formula  method  volume [A^3/atom]  measured
anti-CdI2-type Ag2F  DFT (r2SCAN)  14.8  volume 14.56 Å³/atom (diffraction)